Tb2Cu(SO4)2(TeO3)2 [P-1], at 600 K by r2SCAN => median free path (heat carriers) 8.7 nm, median speed (heat carriers) 2.4 km/s, median lifetime (heat carriers) 3.5 ps
L12 TiZn3 [Pm-3m] by PBEsol => computed band gap 0.00 eV
C28H26N4NiO10 [P-1] by r2SCAN+rVV10 => electrons per atom (filled shells, C 2p) 2.6, band centre from the valence band top (filled shells, C 2p) -5.51 eV, electrons per atom (filled shells, O 2p) 4.7, band centre from the valence band top (filled shells, O 2p) -4.07 eV
PdIrYSi2 [I-4m2, tetragonal] by r2SCAN => resistivity times mean free path along worst axis 18.3 ×10⁻¹⁶ Ω m²
NaCaHgBi [F-43m] by r2SCAN+rVV10 => electron density of states mass 0.43 m_e, effective density of conduction states at 300 K 7.2e+18 per cm³, distance to the next conduction band 0.68 eV, hole mass 0.19 m_e, hole density of states mass 0.58 m_e, effective density of valence states at 300 K 1.1e+19 per cm³
La2Pt5Si [Imm2] by r2SCAN => volume 21.4 Å³/atom
AcCa2KTe4 [P2/m, monoclinic] by r2SCAN+rVV10 => electron density of states mass 0.67 m_e, effective density of conduction states at 300 K 1.4e+19 per cm³, distance to the next conduction band 1.68 eV, hole mass 0.72 m_e, hole density of states mass 0.75 m_e, effective density of valence states at 300 K 1.6e+19 per cm³
MgTa2O6 [P42/mnm], +3% biaxial strain in the (001) plane, other dimensions held by PBEsol => lowest optical phonon at the zone centre (negative if imaginary) -27.50 cm⁻¹, mean electronic relative permittivity 5.111, long-wavelength refractive index (mean over directions) 2.261, birefringence (extraordinary less ordinary index) 0.085 [observed: unstrained MgTa2O6 (P42/mnm): refractive index 2.18 (along c, direct focusing in a polarizing microscope)]
In2AuPtSr [P4/nmm, tetragonal] by r2SCAN => unscreened plasma energy of free electrons 4.79 eV, least unscreened plasma energy over polarisations 3.91 eV, lowest plasmon 10.61 eV, plasmonic quality −ε1/ε2 at 633 nm 0.75, sunlight absorbed by an opaque piece 30 %, daylight through a 10 nm film 31 %
AgTmSe2 [P2_12_12_1, orthorhombic] by r2SCAN (remark: signs depend on the cell's orientation) => piezoelectric stress coefficient (e14) 0.00 C/m², piezoelectric stress coefficient (e25) -0.06 C/m², piezoelectric stress coefficient (e36) -0.14 C/m²
cubic TiRu(111)/monoclinic AlGa3N4(010) [wurtzite (11-20)] stack by r2SCAN+rVV10 (remark: this method failed a lab check: work of separation) => work of separation 3.29 J/m²
CaAu2InGa [P4/nmm] by r2SCAN => interband ε2 (3 eV) 5.3, interband ε2 (5 eV) 5.3
orthorhombic Pd3Te2(010)/cubic BAs(110) stack by r2SCAN+rVV10 => shortest distance across 2.14 Å, interface dipole -0.380 eV
CuNiZr4 (100) [I422, tetragonal], 13.1 Å slab by HISS (remark: doubtful: it includes the strain energy of another functional's geometry) => surface energy 1.89 J/m2
Ga2MgTeO6 [C2/c, monoclinic], holes by HSE06 + spin-orbit coupling => Seebeck coefficient at 600 K (doping 1e+18 per cm³) 809 μV/K, Seebeck coefficient at 600 K (doping 1e+19 per cm³) 610 μV/K, Seebeck coefficient at 600 K (doping 1e+20 per cm³) 412 μV/K, Seebeck coefficient at 600 K (doping 1e+21 per cm³) 213 μV/K
C3H3N7O3 [P-1, triclinic] by r2SCAN+rVV10 => electrons per atom (filled shells, C 2p) 2.3, band centre from the valence band top (filled shells, C 2p) -5.73 eV, electrons per atom (filled shells, H 1s) 0.6, band centre from the valence band top (filled shells, H 1s) -6.27 eV, electrons per atom (filled shells, O 2p) 4.2, band centre from the valence band top (filled shells, O 2p) -4.25 eV